Simulation summary

compound & space group & system & expt. & functional & result \\
\hline
Zr$_2$VSi$_2$ & P4/mbm & - & - & PBEsol+DMFT & electronic specific heat coefficient C$_{el}$/T 8.340 mJ/(mol K²) \\
La$_2$Pt$_4$Sn$_3$Sb & P$\bar{4}$m2 & - & - & r2SCAN & E$_{hull}$ 57 meV atom⁻¹; cohesive energy of the solid 5.25 eV atom⁻¹; DOS at E$_F$ 0.52 per eV per atom; γ$_{bare}$ 12.2 mJ/(mol K²); volumetric mass density 11.14 g/cm³; spin-orbit-corrected formation energy per atom -0.935 eV atom⁻¹ \\
rutile-type RuO$_2$ & - & (001) biaxial strain, ε = -1.5% & RuO2 (P42/mnm): Sommerfeld coefficient 5.13 mJ/(mol K²) (from 1.1 to 10 K, from the heat capacity, on a single crystal) & PBEsol+DMFT & electronic specific heat coefficient C$_{el}$/T 11.751 mJ/(mol K²) \\
Ti$_2$NbAl$_3$ & Cmmm & - & - & r2SCAN & E$_{hull}$ 2 meV atom⁻¹; cohesive energy of the solid 4.86 eV atom⁻¹; DOS at E$_F$ 0.60 per eV per atom; γ$_{bare}$ 8.52 mJ/(mol K²); volumetric mass density 4.60 g/cm³ \\
Sn3WO6 & C2/c & - & - & r2SCAN+rVV10 & vibrational entropy at 50 K 35 J/(mol K); vibrational entropy at 100 K 90 J/(mol K); vibrational entropy at 200 K 185 J/(mol K); vibrational entropy at 298 K 259 J/(mol K); vibrational entropy at 600 K 413 J/(mol K); vibrational entropy at 1000 K 535 J/(mol K) \\
Ru$_3$Ga$_2$Al & Cmmm & - & - & PBEsol+DMFT & electronic specific heat coefficient C$_{el}$/T 14.832 mJ/(mol K²) \\
ZrCuIn & P63mc & - & - & r2SCAN & E$_{hull}$ 21 meV atom⁻¹; cohesive energy of the solid 4.31 eV atom⁻¹; DOS at E$_F$ 0.26 per eV per atom; γ$_{bare}$ 1.83 mJ/(mol K²); volumetric mass density 7.85 g/cm³ \\
La$_2$Pd$_2$Al$_3$ & C2/m & - & - & r2SCAN & E$_{hull}$ 33 meV atom⁻¹; cohesive energy of the solid 4.61 eV atom⁻¹; DOS at E$_F$ 0.64 per eV per atom; γ$_{bare}$ 10.50 mJ/(mol K²); volumetric mass density 6.28 g/cm³ \\
BaAlAs$_2$ & Immm & - & - & r2SCAN+rVV10 & E$_{hull}$ 98 meV atom⁻¹; cohesive energy of the solid 3.94 eV atom⁻¹; DOS at E$_F$ 0.25 per eV per atom; γ$_{bare}$ 2.36 mJ/(mol K²); volumetric mass density 4.90 g/cm³ \\
W$_2$PdPt$_3$ & Pmm2 & - & - & r2SCAN & E$_{hull}$ 0.0 meV atom⁻¹; cohesive energy of the solid 6.47 eV atom⁻¹; DOS at E$_F$ 0.54 per eV per atom; γ$_{bare}$ 7.68 mJ/(mol K²); volumetric mass density 19.44 g/cm³; spin-orbit-corrected formation energy per atom -0.264 eV atom⁻¹ \\
Tl$_2$AgNp$_2$Se$_6$ & P$\bar{1}$ & - & - & r2SCAN+rVV10 & E$_{hull}$ 94 meV atom⁻¹; cohesive energy of the solid 4.05 eV atom⁻¹; DOS at E$_F$ 0.62 per eV per atom; γ$_{bare}$ 16.1 mJ/(mol K²); volumetric mass density 7.40 g/cm³; spin-orbit-corrected formation energy per atom -0.934 eV atom⁻¹ \\
NbSe$_3$ & P2$_1$/m & - & - & r2SCAN+rVV10 & vibrational entropy at 50 K 12.0 J/(mol K); vibrational entropy at 100 K 42.8 J/(mol K); vibrational entropy at 200 K 95.6 J/(mol K); vibrational entropy at 298 K 132.0 J/(mol K); vibrational entropy at 600 K 199.2 J/(mol K); vibrational entropy at 1000 K 249.6 J/(mol K) \\
CsSnBi & Pnma & - & - & r2SCAN, harmonic, at constant volume & harmonic heat capacity C$_V$ at 298 K (r2SCAN) 73.8 J/(mol K) \\
La$_2$AlN$_3$ & C2/c & - & - & r2SCAN & C$_V$,m at 50 K 24.6 J/(mol K); C$_V$,m at 100 K 56.4 J/(mol K); C$_V$,m at 200 K 97.2 J/(mol K); C$_V$,m at 298 K 118.2 J/(mol K); C$_V$,m at 600 K 139.8 J/(mol K); C$_V$,m at 1000 K 145.8 J/(mol K) \\
RbZn(SO$_4$)Cl & P2$_1$/c & - & - & r2SCAN & C$_V$,m at 50 K 56.8 J/(mol K); C$_V$,m at 100 K 91.2 J/(mol K); C$_V$,m at 200 K 125.6 J/(mol K); C$_V$,m at 298 K 146.4 J/(mol K); C$_V$,m at 600 K 178.4 J/(mol K); C$_V$,m at 1000 K 190.4 J/(mol K) \\
AgCrP$_2$S$_6$ & P312 & - & - & harmonic phonons (r2SCAN+rVV10, with PBEsol+U's Born charges) & ratio of the frequencies just above and just below the lowest phonon gap in r2SCAN (1 for a gapless spectrum) 1.09; r2SCAN-calculated energy of zero-point motion 48.4 meV atom⁻¹; r2SCAN phonon entropy S$_{ph}$(298 K) 275 J/(mol K); harmonic heat capacity C$_V$ at 298 K (r2SCAN) 212 J/(mol K) \\
Sc3Zn2Ga & P-3m1 & - & - & r2SCAN & E$_{hull}$ 0.0 meV atom⁻¹; cohesive energy of the solid 3.49 eV atom⁻¹; DOS at E$_F$ 0.74 per eV per atom; γ$_{bare}$ 10.38 mJ/(mol K²); volumetric mass density 5.01 g/cm³ \\
Ir$_3$Co & I4/mmm & -1% strain applied along the [001] axis & - & PBEsol+DMFT & electronic specific heat coefficient C$_{el}$/T 15.424 mJ/(mol K²) \\
Na$_4$VO$_4$(OH) & Pnma & - & - & r2SCAN & C$_V$,m at 50 K 42 J/(mol K); C$_V$,m at 100 K 108 J/(mol K); C$_V$,m at 200 K 179 J/(mol K); C$_V$,m at 298 K 211 J/(mol K); C$_V$,m at 600 K 248 J/(mol K); C$_V$,m at 1000 K 260 J/(mol K) \\
RbAg(NO$_3$)$_2$ & P2$_1$/c & - & - & r2SCAN & vibrational entropy at 50 K 47 J/(mol K); vibrational entropy at 100 K 113 J/(mol K); vibrational entropy at 200 K 205 J/(mol K); vibrational entropy at 298 K 268 J/(mol K); vibrational entropy at 600 K 401 J/(mol K); vibrational entropy at 1000 K 515 J/(mol K) \\
CaRh$_3$Si$_2$ & Imma & - & - & r2SCAN & E$_{hull}$ 0.0 meV atom⁻¹; cohesive energy of the solid 5.62 eV atom⁻¹; DOS at E$_F$ 0.34 per eV per atom; γ$_{bare}$ 4.86 mJ/(mol K²); volumetric mass density 7.06 g/cm³ \\
TaNi$_2$Si$_2$ & Fmmm & - & - & PBEsol+DMFT & electronic specific heat coefficient C$_{el}$/T 4.945 mJ/(mol K²) \\
InCo$_2$AsP & Fmm2 & constrained to the MgCo$_2$AsP lattice & - & PBEsol+DMFT & electronic specific heat coefficient C$_{el}$/T 12.355 mJ/(mol K²) \\
LuOsPO & P4/nmm & - & - & r2SCAN & E$_{hull}$ 64 meV atom⁻¹; cohesive energy of the solid 6.66 eV atom⁻¹; DOS at E$_F$ 0.18 per eV per atom; γ$_{bare}$ 1.76 mJ/(mol K²); volumetric mass density 11.36 g/cm³; spin-orbit-corrected formation energy per atom -1.977 eV atom⁻¹ \\